compound & symmetry & system & theory & remark & result & expt. \\
\hline
beta-O$_{4}$SiSr$_{2}$ & - & - & HSE06 & - & electronic permittivity 2.97; refractive index 1.72; birefringence 0.027; reflectance below the gap 0.071; electronic polarisability 9.27 Å³ per formula unit & refractive index = 1.732 (at 589 nm, middle principal value, immersion) \\
CoGe$_{2}$Hf$_{2}$Zn & P3m1 & - & MACE-MPA-0 (machine-learned potential) & - & lowest optical phonon at the zone centre (negative if imaginary) 97.40 cm⁻¹ & - \\
Cl$_{2}$HgO$_{2}$Sr$_{2}$ & C2/m & +1% (001) biaxial strain, out-of-plane dimension fixed & PBEsol & - & lowest optical phonon at the zone centre (negative if imaginary) 37.49 cm⁻¹; mean electronic relative permittivity 3.570; long-wavelength refractive index (mean over directions) 1.889 & - \\
CrGeO$_{3}$ & P$\bar{3}$1m & temperature: 300 & Boltzmann equation in the hybrid HSE06 & without scattering by spins & mean lattice thermal conductivity in HSE06 at 300 K 55.3 W/(m K); lattice thermal conductivity in its worst direction at 300 K by the Boltzmann equation in HSE06 33.19 W/(m K); ratio of the best direction's lattice thermal conductivity to the worst's at 300 K by the Boltzmann equation in HSE06 2.00 & - \\
BiPb$_{2}$Rb$_{2}$Sb & P3m1 & - & r2SCAN+rVV10 & - & nearest neighbours (Pb–Sb) 3.02 Å; nearest neighbours (Pb–Bi) 3.06 Å; nearest neighbours (Rb–Sb) 3.60 Å; nearest neighbours (Rb–Bi) 3.64 Å & - \\
Pd$_{2}$RhSe$_{6}$ & C2/m & - & r2SCAN+rVV10 & - & resistivity times mean free path along worst axis 122 ×10⁻¹⁶ Ω m² & - \\
Sc$_{5}$Se$_{7}$ & C2/m & - & r2SCAN & - & energy of formation -1.90 eV/atom & - \\
TaTe4 & P4/mcc & - & r2SCAN & - & energy of formation -0.28 eV/atom & - \\
LiSe$_{2}$Zr & P$\bar{3}$m1 & uniaxial strain ε = -0.75% along [0001] & r2SCAN & - & lowest optical phonon at the zone centre (negative if imaginary) 144.8 cm⁻¹ & - \\
LaMgPd$_{6}$ & P4/mmm & - & r2SCAN & - & plasma frequency 3.85 eV; rms Fermi velocity 3.66 ×10⁵ m/s; resistivity times mean free path 14.7 ×10⁻¹⁶ Ω m²; lowest plasma frequency 3.68 eV; highest plasma frequency 3.94 eV; resistivity times mean free path along best axis 14.5 ×10⁻¹⁶ Ω m² & - \\
Hf$_{2}$NSnZr & Cmcm & Sn-119 Moessbauer spectrometry & r2SCAN & - & isomer shift against CaSnO3 or SnO2 (Sn) 1.66 mm/s; quadrupole splitting (Sn) -1.08 mm/s; field gradient Vzz (Sn) 12.9 ×10²¹ V/m²; field gradient's asymmetry (Sn) 0.33 & - \\
Ca3SnTe4 & P4/mmm & electrons & HSE06 with spin–orbit coupling & - & highest power factor over relaxation time (with a coefficient of at least 100 microvolt per K, 300 K) 7.8 ×10¹⁰ W/(m K² s); highest power factor over relaxation time (with a coefficient of at least 100 microvolt per K, 600 K) 35 ×10¹⁰ W/(m K² s) & - \\
monazite-type BiO$_{4}$P & P2$_{1}$/c & - & r2SCAN & - & rms displacement along one axis at 0 K (Bi) 0.034 Å; rms displacement along one axis at 0 K (P) 0.040 Å; rms displacement along one axis at 0 K (O) 0.059 Å & - \\
NaBeAs & P63/mmc & - & r2SCAN & - & net moment 0.00 μB/atom & - \\
Ba$_{2}$Ga$_{10}$Pd & I4/mmm & (0 0 1) facet, outermost layer Ga, subsurface 2 Ga and Ga and, on the other side, outermost layer Ba, subsurface Ga & r2SCAN & - & mean surface energy 0.99 J/m²; mean tensile surface stress averaged over directions 0.6 N/m & - \\
I$_{2}$SnSr$_{3}$ & C2/m & - & r2SCAN+rVV10 & - & theoretical band gap 0.47 eV & - \\
O$_{6}$PdSbSr & P312 & - & r2SCAN & - & unscreened plasma energy of free electrons 0.83 eV; lowest plasmon 5.46 eV; sunlight absorbed by an opaque piece 83 %; daylight through a 10 nm film 89 %; width of hyperbolic range 0.00 eV; mean interband ε2 from 800 to 2500 nm 4.0 & - \\
PtRhSb$_{2}$ & P$\bar{3}$m1 & - & r2SCAN & - & superconducting temperature at other mu star (0.10) 3.6 K; superconducting temperature at other mu star (0.16) 1.9 K & - \\
MgPtO3 & R-3 & - & r2SCAN & - & density 8.25 g/cm³; energy above competing phases 18 meV/atom; cohesive energy 4.76 eV/atom & - \\
HfNbRu$_{2}$ & Fm$\bar{3}$m & Ru-99 Moessbauer spectrometry & r2SCAN & - & isomer shift against Ru metal (Ru) -0.04 mm/s; quadrupole coupling (Ru) 0.00 mm/s & - \\
AgSe$_{2}$Y & P$\bar{4}$2$_{1}$m & calculated at 300 K & r2SCAN & - & lattice thermal conductivity within one 100 nm grain (a) 1.2 W/(m K); lattice thermal conductivity within one 100 nm grain (b) 1.2 W/(m K); lattice thermal conductivity within one 100 nm grain (c) 0.96 W/(m K) & - \\
Cl$_{6}$RbTl$_{5}$ & C2/m & - & r2SCAN+rVV10 & - & distance to the next valence band 0.27 eV & - \\
wurtzite CdS & - & uniaxial ε_[0001] = +2%, ε$_{⊥}$ = 0 & AM05 & doubtful & static permittivity 9.9 & unstrained CdS (P63mc): static permittivity = 8.9 (300 K) \\
B$_{6}$Mg$_{2}$Rh & Pbam & - & r2SCAN & - & sunlight absorbed by an opaque piece 58 %; daylight through a 10 nm film 29 %; width of hyperbolic range 0.00 eV; mean interband ε2 from 800 to 2500 nm 6.9 & - \\